Calculated properties

RuFe2ZnC (P4/mmm, #123) by PBEsol+DMFT → γ_el 78.90 mJ/(mol K²)
Mo3N2 (R-3c) by PBEsol+DMFT → γ_el 8.795 mJ/(mol K²)
V3Mn2Co (P4/mmm), (110) surface, 4.0 Å film by PBEsol+DMFT → γ_el 19.602 mJ/(mol K²)
MoW6Al (P4/mmm, #123) by PBEsol+DMFT → γ_el 10.968 mJ/(mol K²)
La2Rh2Sb (Immm, #71) by PBEsol+DMFT → γ_el 5.765 mJ/(mol K²)
MoCo (P4/mmm, #123) by PBEsol+DMFT → γ_el 3.472 mJ/(mol K²)
dimanganese boride (Mn2B) (Fddd, #70) by PBEsol+DMFT → γ_el 7.914 mJ/(mol K²); vs experiment: Mn2B (phase not stated): Sommerfeld coefficient 13.761 mJ/(mol K²)
SrAgPdGe2 (I-4m2, #119) by PBEsol+DMFT → γ_el 5.130 mJ/(mol K²)
Y2Rh6BC (Fm-3m, #225) by PBEsol+DMFT → γ_el 20.03 mJ/(mol K²)
LaCoZn3 (Pm-3m, #221), at 15 GPa by PBEsol+DMFT → γ_el 13.765 mJ/(mol K²)
HfZrTi2Fe2Ru2 (P-4m2, #115) by PBEsol+DMFT → γ_el 4.408 mJ/(mol K²)
RuCu5 (Pm, #6) by PBEsol+DMFT → γ_el 8.148 mJ/(mol K²)
HfZrPd2Ge4 (P4mm) by PBEsol+DMFT → γ_el 10.496 mJ/(mol K²)
SrCaIr3Rh (R3m, #160) by PBEsol+DMFT → γ_el 15.480 mJ/(mol K²)
SnMoS4 (Cm, #8) by PBEsol+DMFT → γ_el 4.794 mJ/(mol K²)
ScTiCu4SiAl (P4/mmm, #123) by PBEsol+DMFT → γ_el 7.240 mJ/(mol K²)
kotulskite (palladium monotelluride) (PdTe) by PBEsol+DMFT → γ_el 2.668 mJ/(mol K²); vs experiment: Sommerfeld coefficient 6.3 mJ/(mol K²) (below 10 K, from the heat capacity, on a polycrystal)
TiAg6Al5 (Cmmm, #65) by PBEsol+DMFT → γ_el 15.24 mJ/(mol K²)
Mn5Ru (Cmmm, #65) by PBEsol+DMFT → γ_el 53.610 mJ/(mol K²)
W2Mn3CoGa2 (I4mm) by PBEsol+DMFT → γ_el 15.960 mJ/(mol K²)
Nb8Rh (I4/mmm, #139), (110) surface, 13.7 Å film by PBEsol+DMFT → γ_el 19.782 mJ/(mol K²)
Nb2Ni (Fmmm, #69) by PBEsol+DMFT → γ_el 6.351 mJ/(mol K²)
TaV2N3 (R32, #155) by PBEsol+DMFT → γ_el 1.128 mJ/(mol K²)
NiTa (P4/nmm) by PBEsol+DMFT → γ_el 2.862 mJ/(mol K²)
CuPbOS (P4/nmm, #129) by PBEsol+DMFT → γ_el 5.396 mJ/(mol K²)
W3Al8, slab model of the (100) surface, about 13 Å thick ({320} on the underlying tetragonal axes), with Co for the outermost Al by PBEsol+DMFT → γ_el 28.68 mJ/(mol K²)
CoPt2Pd2 (I4/mmm, #139) by PBEsol+DMFT → γ_el 57.35 mJ/(mol K²)
Ca4Co3Ir3Pb2 (R-3m, #166), 2 + 2 superlattice by PBEsol+DMFT (remark: doubtful: the cells may differ in a second way, such as a distortion that only some of them made, so their differences needn't come from the stated change) → γ_el 63.64 mJ/(mol K²)
Ca3RhCu (P2_1/m, #11), -1.6% biaxial strain in the (100) plane by PBEsol+DMFT → γ_el 3.470 mJ/(mol K²)
CuAg3Au4O8 (Pm, #6) by PBEsol+DMFT → γ_el 10.50 mJ/(mol K²)
ScCo3C (Pm-3m) by PBEsol+DMFT → γ_el 7.920 mJ/(mol K²)
NbNi2Al (P6_3/mmc, #194) by PBEsol+DMFT → γ_el 9.244 mJ/(mol K²); vs experiment: NbNi2Al (Heusler, Fm-3m): Sommerfeld coefficient 10.948 mJ/(mol K²)